Crystal, Symmetry, Case, Functional, Remark, Result, expt.
ordered Bi2Te1.5Se1.5, #160, -, r²SCAN+rVV10, -, enthalpy of formation -0.4 eV/atom, -
Ga4AlN2As3, #160, -1% biaxial strain in the (0001) plane, r2SCAN meta-GGA, -, V/N 17 Å³/atom, -
RbBaTaS4, P21/m, -, r²SCAN+rVV10, -, energy above the hull (EAH) 22 meV atom⁻¹; cohesive energy (E_coh) 5.10 eV/atom; density ρ 4.10 g/cm³; DFT+SOC formation energy -1.712 eV/atom, -
Pt5Zn2Ge, #55, -, r2SCAN meta-GGA, -, interband imaginary permittivity ε″ at 3 eV 12; interband imaginary permittivity ε″ at 5 eV 7.4, -
Sr11LaFe6Mo6O36, P1, -, HSE06 hybrid DFT, -, calculated E_gap 0.8 eV, -
BeZnCdTe3, #9, -, r2SCAN meta-GGA, -, softest optical mode frequency at q = 0 (negative if unstable) 42.18 cm-1, -
CoHC5O4, #12, -, r²SCAN shifted to the HSE06 gap, -, refractive index at 589 nm in a direction 7° from the a axis 1.66; index of refraction along b at a wavelength of 589 nm 2.11; n(589 nm) nearly ⊥ ab 2.15, -
D019 WIr3, -, -, DFT (PBEsol), -, V/N 14 Å³/atom, volume 14.35 Å³/atom (diffraction)
Mo0.487W0.513S2, R3m, random alloy, HSE06 hybrid DFT, -, "separation between the VBM and the conduction-band edge close to wave vector (0.18, 0.18, 0) 1.54 eV", -
(1 3 1)-oriented TiNb4In surface, #65, -, r2SCAN meta-GGA, -, surface formation energy 2.0 J/m^2, -
CdI2-type HfS2, -, "Ir at the Hf position (IrHf), 1 in 9", r²SCAN+rVV10, -, total spin moment m_s of the cell 1 Bohr magnetons; maximum local spin moment 0.334 Bohr magnetons, -
amorphous La2O3, -, "Nb on La's site, mean over sites, Fermi level at the valence band's top, against bcc Nb and double hcp La", r2SCAN meta-GGA, the same calculation in HSE06 failed its lab check; a learned potential made the glass, ΔE_f (charge state +2) -3.13 eV; ΔE_f (charge state +1) -0.06 eV; ΔE_f (charge state 0) 3.02 eV; ΔE_f (charge state -1) 6.44 eV, -
ZnInAlTe2Se2, P1, -, HSE06 hybrid DFT, -, optical dielectric constant 7.02; index of refraction 2.65; linear birefringence 0.060; sub-gap reflectivity R 0.204; electronic polarizability volume 31.8 Å³ per formula unit, -
alpha-BaTi(PO4)2, -, -, r2SCAN meta-GGA, -, shear modulus of elasticity 45.7 GPa; Young's modulus of elasticity 113 GPa; Poisson's ratio ν 0.23; density ρ 3.74 g/cm³; bulk modulus 60.5 GPa; universal anisotropy index A^U 0.89, -
SrAu2Sn2, #139, -, r2SCAN meta-GGA, -, unscreened plasma energy of the conduction electrons 5.71 eV; unscreened plasma energy (minimum over polarisation directions) 5.52 eV; lowest-energy plasmon 11.74 eV; percentage of solar radiation absorbed by an opaque slab 39 %; luminous transmittance of a 10 nm thick film 20 %; spectral extent of optical hyperbolicity 0.00 eV, -
LuPt7, Fm-3m, -, PET-OMAD-S (machine-learned potential), -, enthalpy of formation -0.4 eV/atom, -
Ti6W5Al, Immm, +3% uniaxial strain along [100], PET-OMat-S (machine-learned potential), -, V/N 16 Å³/atom, -
AcCl3, P63/m, -, r²SCAN+rVV10 shifted to the HSE06 gap, -, long-wavelength limit of the optical refractive index n_∞ 1.83; optical dielectric constant 3.37; refractive index at a wavelength of 589 nm 1.86; static electronic birefringence 0.028; birefringence Δn at 589 nm 0.030; ν_d 45, -
PdPbF6, R-3, +1% biaxial strain in the (0001) plane, PET-MAD-S 1.6+D3(BJ) (machine-learned potential), -, softest optical mode frequency at q = 0 (negative if unstable) 84.89 cm-1, -
(0001)-oriented Zr9N10 surface, #166, -, r2SCAN meta-GGA, -, r²SCAN adsorption energy E_ads of molecularly adsorbed H2O -0.82 eV, -
Sr3PbSn2O9, #164, at 8 GPa, HSE06 hybrid DFT, -, cell parameter a 5.720 Å; cell length c 7.017 Å; density ρ 7.111 g/cm³; average distance from each atom to its closest neighbor 2.175 Å; minimum first-shell distance around O 1.998 Å; d_max from O to its first coordination shell 2.071 Å, -
TaRuNiCu, #47, "-2.4% biaxial strain in the (001) plane, other dimensions held", HSE06 hybrid DFT, -, softest optical mode frequency at q = 0 (negative if unstable) 137.6 cm-1, -
CsRbTl2Hg2S4, #3, -, DFT (PBEsol), -, V/N 33 Å³/atom, -
TlCu2IBr2, #11, -, HSE06 hybrid DFT, -, calculated minimum direct band gap 3.31 eV; calculated band-gap energy (incl. SOC) 2.94 eV; calculated SOC-corrected minimum direct gap 3.09 eV, -